DFT results

In the lab, Pb (Fm-3m) shows a Sommerfeld coefficient of 3.02 mJ/(mol K²) (fcc) and a plasma energy of 7.36 eV (Drude fit by eye to infrared optical constants). We ran r2SCAN meta-GGA on Pb (Fm-3m) and found that its relative spread of the superconducting gap is 40 %, its London magnetic penetration depth is 34 nm, its coherence length ξ is 91 nm, its Sommerfeld constant γ including the electron-phonon factor (1 + λ) is 3.1 mJ/(K² mol of formula units), its electronic density of states N(EF) for both spin directions is 0.49 per eV per atom and its unscreened plasma frequency is 9.4 eV.